HfO(SO4) (hafnyl sulfate) (C2/c, monoclinic) was studied in HSE06, where its calculated E_g (direct) equals 6.35 eV, its calculated E_g^SOC equals 6.32 eV and its calculated direct band gap with SOC equals 6.33 eV.

Within HSE06, Tm2S3 (P21/m) (remark: 4f levels left out) is found to have a calculated E_g (direct) of 1.98 eV.

Within HSE06, TlIO2Cl2 (Cmcm, orthorhombic) is found to have a calculated E_g (direct) of 2.62 eV, a calculated E_g^SOC of 1.90 eV and a calculated direct band gap with SOC of 2.51 eV.

SnWO4 (tin(II) tungstate) (Cmmm, orthorhombic) was studied in HSE06, where its calculated E_g (direct) equals 1.34 eV. When SnWO4 (β, P213) is measured, the optical gap is 2.91 eV (powder, microcubes).

Ba5(BO3)3F (Pnma) (on the r2SCAN structure) was studied in LC-ωPBE, where its calculated E_g (direct) equals 11.11 eV. Experimentally, it has an optical gap of 5.3 eV (orthorhombic, Sr5(BO3)3F type, single crystal, 300 K, optical absorption).

SrNiSi2O6 (C2/c, monoclinic) was studied in r²SCAN+U, where its calculated E_g (direct) equals 4.54 eV.

BaCmCl5 (C2/c, monoclinic) was studied in HSE06, where its calculated E_g (direct) equals 5.41 eV and its calculated E_g^SOC equals 5.16 eV.

Within GW (G0W0@r²SCAN), ordered MgSe0.5S0.5 (R-3m, rhombohedral) is found to have a calculated E_g (direct) of 4.59 eV, a quasiparticle residue at the top of the valence band of 0.80, a CBM quasiparticle weight Z of 0.82, a calculated E_g^SOC of 3.74 eV and a calculated direct band gap with SOC of 4.47 eV.

Within HSE06, ordered Cd0.5Zn0.5F2 (I4_1/a, tetragonal) is found to have a calculated E_g (direct) of 5.98 eV and a calculated E_g^SOC of 5.87 eV.

YAgMo2O8 (P-1) was studied in HSE06, where its calculated E_g (direct) equals 3.36 eV and its calculated E_g^SOC equals 3.06 eV.

Within HSE06, ordered Sc0.5Al0.5N (Pmc2_1, orthorhombic) is found to have a calculated E_g (direct) of 4.23 eV.

LaAlBr6 (Pnna, orthorhombic) was studied in HSE06, where its calculated E_g (direct) equals 4.92 eV.

Within HSE06, BaHfS3 (barium hafnium sulfide) (P4/mbm, tetragonal) is found to have a calculated E_g (direct) of 1.85 eV, a calculated E_g^SOC of 1.55 eV and a calculated direct band gap with SOC of 1.71 eV.

ZnCr2O4 (zinc chromite) (Fd-3m, cubic) was studied in rVV10, where its calculated E_g (direct) equals 1.66 eV.

Ba2YWO6 (R-3m, rhombohedral) was studied in HSE06, where its calculated E_g (direct) equals 1.28 eV.

Within HSE06, BiHgO2Br (P2_1/m, monoclinic) is found to have a calculated E_g (direct) of 3.10 eV, a calculated E_g^SOC of 2.57 eV and a calculated direct band gap with SOC of 3.04 eV.